| crystal | space group | case | functional | remark | result | experiment |
|---|---|---|---|---|---|---|
| Ag(001) bonded to MgSiN$_{2}$(100) | - | - | r2SCAN+rVV10 | - | interfacial separation 2.15 Å | - |
| BSeCl | Amm2 | under uniaxial strain of -1% in the [010] direction | DFT (LDA) | - | elastic strain energy 0.157 meV per atom; uniaxial tensile stress (negative in compression) -0.171 GPa | - |
| Y$_{2}$Au$_{2}$Al$_{3}$ | C2/m | - | DFT (r2SCAN) | - | intensity reflection coefficient at 450 nm 52 %; intensity reflection coefficient at 550 nm 56 %; intensity reflection coefficient at 633 nm 59 %; intensity reflection coefficient at 650 nm 59 % | - |
| BaAuGa(110) | P2$_{1}$3 | - | DFT (r2SCAN) | - | surface energy 0.73 J m⁻² | - |
| AgBiIn$_{4}$Se$_{8}$ | R3m | - | r2SCAN+rVV10 | - | intensity reflection coefficient at 450 nm 34 %; intensity reflection coefficient at 550 nm 32 %; intensity reflection coefficient at 633 nm 32 %; intensity reflection coefficient at 650 nm 32 % | - |
| LiCuMgF$_{6}$ | P4$_{2}$nm | - | DFT (r2SCAN) | - | mean Bader atomic volume of lithium 2.9 Å³; mean Bader atomic volume of copper 7.0 Å³; mean Bader atomic volume of magnesium 4.5 Å³; mean Bader atomic volume of fluorine 13.2 Å³ | - |
| KThPt$_{2}$Sb$_{2}$ | P$\bar{3}$m1 | - | r2SCAN+rVV10 | - | volume-normalized absorption cross section of a small nanosphere in water (400–700 nm) 17 μm²/μm³; volume-normalized absorption cross section of a small nanosphere in water (700–1350 nm) 5.7 μm²/μm³ | - |
| SnV$_{2}$O$_{6}$ | C2/m | - | DFT (r2SCAN) | - | size of the spin moment per vanadium atom with spin-orbit interaction included 0.76 Bohr magnetons; total spin magnetization with SOC 2.00 μB per formula unit | - |
| C40 CrSi2 | P6222 | - | RPBE | - | E$_{form}$ -0.31 eV per atom | formation enthalpy -23.1 kcal/mol, or -0.334 eV/atom (298 K) |
| CaMg$_{2}$N$_{2}$ | P$\bar{3}$m1 | - | hybrid DFT (HSE06) | - | calculated minimum direct energy gap 3.25 eV | band gap 3.2 eV (trigonal P-3m1, powder, 300 K, diffuse reflectance) |
| NaPt2S3 | R-3m | - | DFT (LDA) | - | reciprocal of the direction-averaged inverse hole effective mass 0.993 m_0 | - |
| CoNi$_{3}$Al$_{4}$ | P4/mmm | iron-for-cobalt substitution, sublattice concentration 1/8 | r2SCAN+rVV10 | - | substitution energy 0.71 eV | - |
| SrSn$_{2}$Te$_{3}$ | Immm | - | DFT (PBEsol) | - | E$_{form}$ -0.74 eV per atom | - |
| CoSO4 | Cmcm | - | r2SCAN+U | - | calculated band gap 3.64 eV | - |
| La$_{21}$Mn$_{8}$In$_{7}$C$_{12}$ | Fm$\bar{3}$m | - | DFT (r2SCAN) | - | nearest-neighbour Mn–C distance 1.92 Å; nearest-neighbour La–C distance 2.67 Å; nearest-neighbour La–In distance 3.42 Å | - |
| AgCu$_{2}$AsTe$_{4}$ | I$\bar{4}$2m | ε$_{biax}$ = +1.6% in the (001) plane, all other strains zero | MS0 | - | density of states within about 0.2 eV of the Fermi energy 0.243 states/eV per atom | - |
| Ruddlesden-Popper Ba$_{2}$ZrS$_{4}$ | - | vacancy on the sulfur sublattice, on the 4e position, fractional coordinates 0, 0, 0.16 | DD-RSH-CAM | further charges may be stable; The perfect crystal gains by a distortion that a defect or a carrier set off in another calculation, so it is probably unstable at 0 K, and these numbers are for the undistorted form | trap level E$_{t}$ − E$_{v}$ (1+/2+) 1.71 eV; trap depth E$_{c}$ − E$_{t}$ (1+/2+) 0.01 eV; trap level E$_{t}$ − E$_{v}$ (0/1+) 1.72 eV; trap depth E$_{c}$ − E$_{t}$ (0/1+) 0.00 eV | - |
| ScZr9In2 | P4/mmm | neutral Zr-on-In antisite, 24-atom cell | rSCAN | - | density of states within about 0.4 eV of the Fermi energy 1.180 states/eV per atom | - |
| SrAgAsO$_{4}$ | Cmcm | - | PET-OMat-S (machine-learned potential) | - | min. optical phonon freq. at Γ (imag. as negative) 34.41 cm⁻¹ | - |
| LiSr$_{2}$AsO | P4/mmm | - | hybrid DFT (HSE06) | - | calculated band gap 0.54 eV | - |
| Pm$\bar{3}$m LaPb$_{3}$(100)/I4/mmm Ba$_{2}$HfS$_{4}$(001) interface | - | - | r2SCAN+rVV10 | - | shortest interatomic distance across the interface 2.78 Å; interface dipole barrier 0.77 eV | - |
| CsUTe$_{2}$F | P2$_{1}$/m | - | r2SCAN+rVV10 | - | saturation magnetization 0.13 T; Fermi-level spin polarization 100 % | - |
| Sc6In2CN | P4/mmm | 1 + 1 superlattice | MACE-MPA-0 (machine-learned potential) | - | polycrystalline shear modulus in the Voigt-Reuss-Hill approximation 79.53 GPa; Young's modulus (Voigt–Reuss–Hill average) 187.3 GPa; Poisson's ratio (Hill) 0.178; longitudinal sound velocity v$_{l}$ (polycrystalline) 6.534 km s⁻¹; polycrystalline transverse sound velocity 4.090 km s⁻¹; θ$_{D}$ from the mean sound velocity 508.4 K | - |
| m-HfO$_{2}$ | - | magnesium-for-hafnium substitution paired with a magnesium-for-hafnium substitution | hybrid DFT (HSE06) | Mg_Hf–Mg_Hf(-4) may not be converged | trap level E$_{t}$ − E$_{v}$ (4-/2-) 2.01 eV; trap depth E$_{c}$ − E$_{t}$ (4-/2-) 3.68 eV | - |